At the DFT-PBEsol level, TaNb [Pm3̄m, cubic] shows a mean density of states in a window of roughly ±0.4 eV centred on E_F of 1.321 states/eV per atom, an isotropic shear modulus μ (Hill approximation) of 51.04 GPa, a VRH Young's modulus of 140.9 GPa, a highest zone-center phonon frequency of the computed cell of 199.4 cm^-1, an alloy formation energy referenced to the Im3̄m phases of niobium and tantalum of -1.307 meV/atom and a VRH Poisson's ratio of 0.380.
According to PET-MAD-S 1.6 (machine-learned potential), Ti2Mo [P-3m1] has a ΔH_f of -0.1 eV atom⁻¹.
At the DFT-r2SCAN level, TbNi2As2 [Pnma] shows a ΔH_f of -0.9 eV atom⁻¹.
According to DD-r²SCANH with spin-orbit coupling, SnO [P6₃cm, hexagonal] has a calculated band-gap energy of 1.6 eV. Measurements on SnO (P4/nmm) find a band gap of 0.7 eV (indirect, optical absorption).
According to r²SCAN+rVV10, KTe₃ [Amm2, orthorhombic] has a ΔH_f of -0.4 eV atom⁻¹.
At the r²SCAN+SOC level, HfVNbN₃ [I4mm, tetragonal] (same cell size and shape as HfTiNbN₃) shows a mean density of states in a window of roughly ±0.2 eV centred on E_F of 0.535 states/eV per atom.
At the DFT (LDA) level, half-Heusler TiNiGe [F-43m] shows a ΔH_f of -0.8 eV atom⁻¹.
According to DFT-r2SCAN, NdMg₂Si₂ [P4/mmm, tetragonal] has a ΔH_f of -0.5 eV atom⁻¹.
At the HSE06, on the structure from r²SCAN level, NaAlSi3O8 [C2] shows an optical dielectric constant ε_∞ calculated with HSE06 of 2.16.
At the DFT-r2SCAN level, matlockite-type PbBrF shows a modulus of rigidity of 17 GPa and an elastic modulus (E) of 45 GPa.
According to DFT-PBEsol, Li₂MgGa [F4̄3m, cubic] has a bulk resistivity at room temperature of 9 μΩ-cm.
According to DFT-r2SCAN, Rh2ZnSi [Fm-3m] has a ΔH_f of -0.7 eV atom⁻¹.
At the DFT-HSE06 level, Rb₃ReNCl₅ [P1, triclinic] shows a calculated band-gap energy of 2.4 eV.
According to DFT-HSE06, KTaS₃ [Cmc2₁, orthorhombic] has a calculated band-gap energy of 1.0 eV.
According to DFT-r2SCAN, RaAcIn2 [P4/mmm] has a volume per atom of 38 A^3/atom.
At the DFT (LDA) level, GaAlN₂ [R3̄m, rhombohedral] shows a calculated band-gap energy of 1.8 eV.
According to DFT-PBEsol, TiNbRe2 [C2/m] has a calculated band-gap energy of 0.0 eV.
At the DFT-r2SCAN level, KUAsS [P4/nmm, tetragonal] shows a volume per atom of 35 A^3/atom.
At the r²SCAN+rVV10 level, Ta₄NiSe [P4/nmm, tetragonal] (spin-paired calculation) shows a ΔH_f of -0.2 eV atom⁻¹.
At the r²SCAN+rVV10 level, a (100)-oriented half-Heusler ZrPdPb surface (same orientation, cut at a different position) (remark: may be polar) shows a surface energy per unit area of 1.8 J/m².
At the DFT-PBEsol level, NaCl-type CaTe (pressurized to 1 GPa) shows a bulk modulus of 45 GPa. As measured, CaTe (Fm-3m) has a bulk modulus of 41.8 GPa (high-pressure X-ray diffraction).
According to DFT-HSE06, MgSiN₂ [Pmc2₁, orthorhombic] has a calculated smallest direct gap of 4.75 eV, a density of 3.17 g/cm³ and an E_compound − E_competing phases of 73 meV/atom. In the lab, MgSiN2 (Pna21) shows a smallest direct gap of 6.35 eV (film, optical transmittance) and a density of 3140 kg/m³, or 3.14 g/cm³ (ceramic, 300 K).
At the DFT-r2SCAN level, NbO(PO₄) [P4/n, tetragonal] shows a net magnetic moment μ of 0.0 Bohr magnetons per atom.
At the DFT-r2SCAN level, FePt₅As [P4/mmm, tetragonal] shows a density of 16.78 g/cm³, a cohesive energy of 5.43 eV atom⁻¹ and an electronic DOS g(E_F) of 0.22 per eV per atom.
According to DFT-PBEsol, half-Heusler MgCuSn has a bulk modulus of 72 GPa.
According to r²SCAN+rVV10, MgAl2H8 [P2] has a calculated smallest direct gap of 4.29 eV.
According to DFT-PBE, ThMnC [P42/mmc] has a density of 9.37 g/cm³, an E_compound − E_competing phases of 25 meV/atom, a cohesive energy of 6.20 eV atom⁻¹ and an electronic DOS g(E_F) of 0.66 per eV per atom.
According to DFT-HSE06, CaBiO₂Br [P2₁/m, monoclinic] has a net magnetic moment μ of 0.0 Bohr magnetons per atom.
At the r²SCAN+rVV10 with independent particles and r²SCAN+rVV10's gap, at long wavelengths level, CsScTe₂ [P6₃/mmc, hexagonal] (gap: own, wavelength: 589, thickness: 500) shows a long-wavelength refractive index (IPA) of 2.78 and a long-wavelength birefringence in the independent-particle approximation of 0.216.
According to DFT-PBEsol, MoZrTiN₃ [I4mm, tetragonal] has a lowest Γ-point phonon frequency excluding acoustic modes (imaginary reported as negative) of 78.38 cm^-1.
At the r²SCAN+rVV10 level, TlBSe₃ [Cc, monoclinic] shows a lowest Γ-point optical vibrational wavenumber of 29 cm^-1 and a frequency of the highest optical mode at the Γ point (LO–TO splitting included) of 663 cm^-1.
According to DFT-r2SCAN, Li4CuSeO6 [C2/m] has a highest magnetic moment on any atom of 0.63 μB, a μ_0M_s of 0.00 T and an energy change from FM to the most stable non-FM ordering of -26 meV per magnetic atom.